Computed values

Mn₃Ir (space group Pmmn, no. 59) by DFT-r2SCAN → resistivity–mean free path product along the worst axis 18.0 ×10⁻¹⁶ Ω m², current spin polarization -16 %
Ca₂YGaO (space group P4/mmm, no. 123) by DFT-r2SCAN → L* (CIELAB colour) 74, a* (CIELAB colour) 1, b* -2, CIELAB chroma 2
MnHfO₃ (space group R3̄, no. 148) by r2SCAN+U → elastic constant C15 -3.4 GPa
bcc Ta by WC (remark: doubtful: it includes the strain energy of another functional's geometry) → relative energy E_rel (reference: Cccm structure) -109.4 meV per atom
ScFeSi (space group I4/mmm, no. 139) by r2SCAN + spin-orbit coupling → Sc orbital moment for magnetization along the c axis -0.002 μ_B
Ba₂MnTiO₆ (space group R3̄m, no. 166) by r2SCAN+U → one-dimensional rms displacement of Ba atoms at 0 K 0.035 Å, one-dimensional rms displacement of Mn atoms at 0 K 0.035 Å, one-dimensional rms displacement of Ti atoms at 0 K 0.038 Å, one-dimensional rms displacement of O atoms at 0 K 0.056 Å
C₂₈H₂₀N₂O₂S₂ (space group P2₁/c, no. 14), pressure: 1.5 GPa by r2SCAN+D3(BJ) → mean atomic volume 9.0 Å^3/atom; vs measured: C28H20N2O2S2 (P21/c) at ambient pressure: volume = 10.08 Å³/atom (123 K, diffraction)
orthorhombic CaSiN₂ by DFT-r2SCAN → cohesive energy E_coh 5.52 eV atom⁻¹
TiRh₄Cd₂Al (space group P4/mmm, no. 123) by DFT-PBEsol → formation energy from the elements -0.54 eV atom⁻¹
MgCdTe₂ (space group R3m, no. 160), electrons in the conduction band by r2SCAN + spin-orbit coupling → peak relaxation-time-normalized power factor at 300 K 1.5 ×10¹⁰ W/(m K² s), peak relaxation-time-normalized power factor at 600 K 4.1 ×10¹⁰ W/(m K² s), peak relaxation-time-normalized power factor at 900 K 7.6 ×10¹⁰ W/(m K² s)
β-BaV₂P₄O₁₄ by DFT-PBEsol → largest on-site spin moment 1.591 μ_B
ScNiTiSi₂ (space group C2/m, no. 12) by DFT-r2SCAN → avg. NN distance at the Ni site (4 neighbors) 2.296 Å
Y₂Ru₂Si (space group C2/c, no. 15) by DFT-r2SCAN → L* (CIELAB colour) 78, a* (CIELAB colour) -1, b* 0.00, CIELAB chroma 1
AgZn₈Ga₆ (space group R3̄, no. 148) by DFT-r2SCAN → real part of the relative permittivity at 633 nm -41, imaginary part of the dielectric constant at a wavelength of 633 nm 29
ZrAuIn (100) (space group F4̄3m, no. 216) by DFT-r2SCAN → surface energy σ 1.74 J/m^2
HfPt₃Cu₂Be₁₂ (space group Imm2, no. 44) by DFT-PBEsol → bulk elastic modulus 177 GPa
1T-PtS2 (space group P-3m1), Hf substituting for Pt, 1 in 9 by evGW0@PBEsol → computed maximum gap around the Fermi energy 1.527 eV, computed HOMO-LUMO energy gap ΔEHL 1.527 eV; vs measured: undoped PtS2 (P-3m1): band gap = 0.95 eV
Ba3As4 (space group Fdd2) by r2SCAN+rVV10 → electron mass parallel to the a-axis 0.40 m₀, electron effective mass along b 0.97 m₀, electron effective mass along c 1.5 m₀
PrCu2Si2 (space group I4/mmm) by DFT-r2SCAN (remark: without LO-TO splitting) → maximum zone-center phonon frequency (no LO-TO splitting) 391 1/cm
Sr₂YMnS₅ (space group Cmc2₁, no. 36), 600 K by DFT-r2SCAN → κ-weighted median phonon group velocity for transport along the least conductive direction 1.9 km s⁻¹, median τph (heat carriers, lowest-κ direction) 5.6 ps
K₂LiI₂Br (space group Immm, no. 71) by PET-OMat-S (machine-learned potential) → softest optical mode frequency at q = 0 (negative if unstable) -129.3 1/cm
CaAlSiO₄F (space group C2/c, no. 15), vacant Al site (Va_Al) by r2SCAN with HSE06 band edges (remark: further charges may be stable) → (+/0) level relative to the valence band maximum 0.83 eV, (+/0) level's depth below the conduction band minimum 6.44 eV, (2−/3−) level relative to the valence band maximum 3.27 eV, (2−/3−) level's depth below the conduction band minimum 4.00 eV
In3BrCl5 (space group Cmmm) by r2SCAN+rVV10 → centre of gravity of the occupied Cl 3p states with respect to the top of the valence band -2.90 eV
C₁₃H₉CoNO₅ (space group C2/c, no. 15) by r2SCAN+rVV10 → elastic constant C46 2.0 GPa
C₂₀H₁₀F₂N₂O₂ (space group P1̄, no. 2), vacant H site (Va_H), 2i site, fractional coordinates 0.11, 0.28, 0.38, in equilibrium with the competing phases the host would decompose into by r2SCAN+rVV10 with HSE06 band edges (remark: further charges may be stable) → defect formation enthalpy with the Fermi energy at midgap 2.19 eV
YVF5 (space group C2/c) by r2SCAN+U → mean atoms-in-molecules (AIM) charge on Y 2.41 e, mean atoms-in-molecules (AIM) charge on V 1.64 e, mean atoms-in-molecules (AIM) charge on F -0.81 e
CaEu(OH)₂Cl₂ (space group P3m1, no. 156) by DFT-r2SCAN → Eu 5d orbital occupancy per atom 0.9, centre of gravity of the occupied Eu 5d states with respect to the top of the valence band -6.26 eV, Eu 4f orbital occupancy per atom 6.9, centre of gravity of the occupied Eu 4f states with respect to the top of the valence band -0.19 eV, O 2p orbital occupancy per atom 5.1, centre of gravity of the occupied O 2p states with respect to the top of the valence band -6.39 eV
Au5Ga2Sb2 (space group P-1) by DFT-r2SCAN → formation energy from the elements -0.06 eV atom⁻¹
Na₃Gd(CO₃)₃ (space group Ama2, no. 40) by DFT-r2SCAN → energy above the convex hull 0.0 meV per atom, atomisation energy per atom 5.62 eV atom⁻¹, ρ 3.51 g/cm³
CsAgPuTe₃ (space group Cmcm, no. 63) by r2SCAN+rVV10 → largest sphere-integrated spin magnetisation 4.58 μ_B, min E(other magnetic orders) − min E(altermagnetic orders) -10 meV per magnetic atom
211 MAX phase V₂AlC, -3% uniaxial strain parallel to [112̄0] by DFT-r2SCAN → softest optical mode frequency at q = 0 (negative if unstable) 111.8 1/cm
C₁₂H₁₉Cl₃O₂ (space group P2₁, no. 4) by r2SCAN+rVV10 → mean atoms-in-molecules (AIM) charge on C 0.23 e, mean atoms-in-molecules (AIM) charge on H 0.01 e, mean atoms-in-molecules (AIM) charge on O -1.17 e, mean atoms-in-molecules (AIM) charge on Cl -0.16 e